- FeRuAl<sub>2</sub> (space group P2/m): r2SCAN (remark: metallic, and in good metals electrons carry most of the heat) B/G 1.66, P-wave velocity V<sub>P</sub> 6.59 km/s, shear-wave speed c<sub>s</sub> 3.81 km/s, average sound velocity 4.23 km/s, T<sub>D</sub> 536 K, κ<sub>L</sub>,min 1.4 W/m-K
- MgHfRhGa (space group F-43m): r2SCAN (remark: metallic, and in good metals electrons carry most of the heat) B/G 3.15, P-wave velocity V<sub>P</sub> 4.45 km/s, shear-wave speed c<sub>s</sub> 2.10 km/s, average sound velocity 2.36 km/s, T<sub>D</sub> 275 K, κ<sub>L</sub>,min 0.74 W/m-K
- Ti<sub>3</sub>Fe<sub>2</sub>Co (space group P4/mmm): r2SCAN (remark: metallic, and in good metals electrons carry most of the heat) B/G 1.58, P-wave velocity V<sub>P</sub> 6.13 km/s, shear-wave speed c<sub>s</sub> 3.59 km/s, average sound velocity 3.98 km/s, T<sub>D</sub> 502 K, κ<sub>L</sub>,min 1.3 W/m-K
- ScZrRuGa (space group P4mm): r2SCAN (remark: metallic, and in good metals electrons carry most of the heat) B/G 2.02, P-wave velocity V<sub>P</sub> 5.45 km/s, shear-wave speed c<sub>s</sub> 2.97 km/s, average sound velocity 3.32 km/s, T<sub>D</sub> 378 K, κ<sub>L</sub>,min 0.93 W/m-K
- Ba2RhPdBi4 (space group Amm2): r2SCAN+rVV10 (remark: metallic, and in good metals electrons carry most of the heat) B/G 2.61, P-wave velocity V<sub>P</sub> 3.07 km/s, shear-wave speed c<sub>s</sub> 1.55 km/s, average sound velocity 1.74 km/s, T<sub>D</sub> 166 K, κ<sub>L</sub>,min 0.36 W/m-K
- TaPd<sub>4</sub>Pt<sub>4</sub> (space group I4/mmm): r2SCAN (remark: metallic, and in good metals electrons carry most of the heat) B/G 3.06, P-wave velocity V<sub>P</sub> 4.45 km/s, shear-wave speed c<sub>s</sub> 2.12 km/s, average sound velocity 2.39 km/s, T<sub>D</sub> 287 K, κ<sub>L</sub>,min 0.79 W/m-K
- RhPS4 (space group P-1): r2SCAN+rVV10 B/G 1.79, P-wave velocity V<sub>P</sub> 3.37 km/s, shear-wave speed c<sub>s</sub> 1.91 km/s, average sound velocity 2.12 km/s, T<sub>D</sub> 227 K, κ<sub>L</sub>,min 0.52 W/m-K
- C<sub>3</sub>H<sub>5</sub>N<sub>5</sub> (space group P2<sub>1</sub>/c): r2SCAN+rVV10 B/G 2.55, P-wave velocity V<sub>P</sub> 3.80 km/s, shear-wave speed c<sub>s</sub> 1.93 km/s, average sound velocity 2.16 km/s, T<sub>D</sub> 314 K, κ<sub>L</sub>,min 1.0 W/m-K
- Ba<sub>2</sub>AuZn<sub>3</sub> (space group Fmmm): r2SCAN (remark: metallic, and in good metals electrons carry most of the heat) B/G 3.61, P-wave velocity V<sub>P</sub> 2.78 km/s, shear-wave speed c<sub>s</sub> 1.25 km/s, average sound velocity 1.41 km/s, T<sub>D</sub> 138 K, κ<sub>L</sub>,min 0.32 W/m-K
- TiPd<sub>5</sub>Al<sub>4</sub> (space group P4/mmm): r2SCAN (remark: metallic, and in good metals electrons carry most of the heat) B/G 2.91, P-wave velocity V<sub>P</sub> 5.59 km/s, shear-wave speed c<sub>s</sub> 2.71 km/s, average sound velocity 3.05 km/s, T<sub>D</sub> 372 K, κ<sub>L</sub>,min 1.0 W/m-K
- Ca<sub>2</sub>Cu<sub>3</sub>P<sub>4</sub> (space group Ibam): r2SCAN (remark: metallic, and in good metals electrons carry most of the heat) B/G 1.53, P-wave velocity V<sub>P</sub> 6.08 km/s, shear-wave speed c<sub>s</sub> 3.59 km/s, average sound velocity 3.98 km/s, T<sub>D</sub> 464 K, κ<sub>L</sub>,min 1.1 W/m-K
- HfZnAl<sub>4</sub> (space group Cmmm): r2SCAN (remark: metallic, and in good metals electrons carry most of the heat) B/G 1.91, P-wave velocity V<sub>P</sub> 5.47 km/s, shear-wave speed c<sub>s</sub> 3.04 km/s, average sound velocity 3.38 km/s, T<sub>D</sub> 396 K, κ<sub>L</sub>,min 0.99 W/m-K
- Na<sub>3</sub>SnSi<sub>3</sub>O<sub>9</sub>F (space group C2/m): r2SCAN B/G 2.79, P-wave velocity V<sub>P</sub> 5.77 km/s, shear-wave speed c<sub>s</sub> 2.84 km/s, average sound velocity 3.19 km/s, T<sub>D</sub> 402 K, κ<sub>L</sub>,min 1.1 W/m-K
- CaAu2Sn3 (space group C2/m): r2SCAN (remark: metallic, and in good metals electrons carry most of the heat) B/G 3.22, P-wave velocity V<sub>P</sub> 3.09 km/s, shear-wave speed c<sub>s</sub> 1.45 km/s, average sound velocity 1.63 km/s, T<sub>D</sub> 167 K, κ<sub>L</sub>,min 0.40 W/m-K
- Ba<sub>2</sub>Nb<sub>2</sub>TeO<sub>10</sub> (space group Pbca): r2SCAN B/G 1.81, P-wave velocity V<sub>P</sub> 5.09 km/s, shear-wave speed c<sub>s</sub> 2.87 km/s, average sound velocity 3.19 km/s, T<sub>D</sub> 385 K, κ<sub>L</sub>,min 0.99 W/m-K
- Li<sub>5</sub>AuO<sub>4</sub> (space group C2/m): r2SCAN B/G 1.87, P-wave velocity V<sub>P</sub> 5.50 km/s, shear-wave speed c<sub>s</sub> 3.08 km/s, average sound velocity 3.42 km/s, T<sub>D</sub> 471 K, κ<sub>L</sub>,min 1.4 W/m-K
- Cu<sub>3</sub>TiTe<sub>2</sub>Se<sub>2</sub> (space group Cmm2): r2SCAN (remark: metallic, and in good metals electrons carry most of the heat) B/G 1.91, P-wave velocity V<sub>P</sub> 3.09 km/s, shear-wave speed c<sub>s</sub> 1.71 km/s, average sound velocity 1.91 km/s, T<sub>D</sub> 197 K, κ<sub>L</sub>,min 0.44 W/m-K
- SrAg2BSe4 (space group I222): r2SCAN (remark: metallic, and in good metals electrons carry most of the heat) B/G 2.48, P-wave velocity V<sub>P</sub> 3.84 km/s, shear-wave speed c<sub>s</sub> 1.96 km/s, average sound velocity 2.20 km/s, T<sub>D</sub> 232 K, κ<sub>L</sub>,min 0.54 W/m-K
- CaSn<sub>2</sub>N<sub>2</sub> (space group R-3m): r2SCAN+rVV10 B/G 1.80, P-wave velocity V<sub>P</sub> 3.81 km/s, shear-wave speed c<sub>s</sub> 2.15 km/s, average sound velocity 2.40 km/s, T<sub>D</sub> 271 K, κ<sub>L</sub>,min 0.65 W/m-K
- Zn<sub>2</sub>In<sub>2</sub>Se<sub>5</sub> (space group R3m): r2SCAN+rVV10 B/G 2.62, P-wave velocity V<sub>P</sub> 3.76 km/s, shear-wave speed c<sub>s</sub> 1.89 km/s, average sound velocity 2.12 km/s, T<sub>D</sub> 216 K, κ<sub>L</sub>,min 0.49 W/m-K
- Te (space group Pm-3m): r2SCAN+rVV10 (remark: metallic, and in good metals electrons carry most of the heat) B/G 6.75, P-wave velocity V<sub>P</sub> 3.22 km/s, shear-wave speed c<sub>s</sub> 1.13 km/s, average sound velocity 1.29 km/s, T<sub>D</sub> 121 K, κ<sub>L</sub>,min 0.30 W/m-K; vs experimental value: Te (P3121): Debye temperature = 153 K (low temperature limit); Te (P3221): transverse speed of sound = 1.41 km/s (polycrystal, 98% dense, ultrasonic pulse-echo); Te (hexagonal, P3121): longitudinal speed of sound = 2610 m/s (293 K)
- Sm<sub>5</sub>Ru<sub>2</sub> (space group C2/c): r2SCAN (remark: metallic, and in good metals electrons carry most of the heat) B/G 2.60, P-wave velocity V<sub>P</sub> 3.25 km/s, shear-wave speed c<sub>s</sub> 1.64 km/s, average sound velocity 1.84 km/s, T<sub>D</sub> 182 K, κ<sub>L</sub>,min 0.40 W/m-K
- La<sub>8</sub>Zn<sub>2</sub>Sn (space group C2/m): r2SCAN (remark: metallic, and in good metals electrons carry most of the heat) B/G 2.53, P-wave velocity V<sub>P</sub> 2.99 km/s, shear-wave speed c<sub>s</sub> 1.52 km/s, average sound velocity 1.70 km/s, T<sub>D</sub> 161 K, κ<sub>L</sub>,min 0.34 W/m-K
- CrMn<sub>2</sub>SbN (space group P4/mmm): r2SCAN (remark: metallic, and in good metals electrons carry most of the heat) B/G 1.72, P-wave velocity V<sub>P</sub> 4.89 km/s, shear-wave speed c<sub>s</sub> 2.80 km/s, average sound velocity 3.11 km/s, T<sub>D</sub> 380 K, κ<sub>L</sub>,min 0.98 W/m-K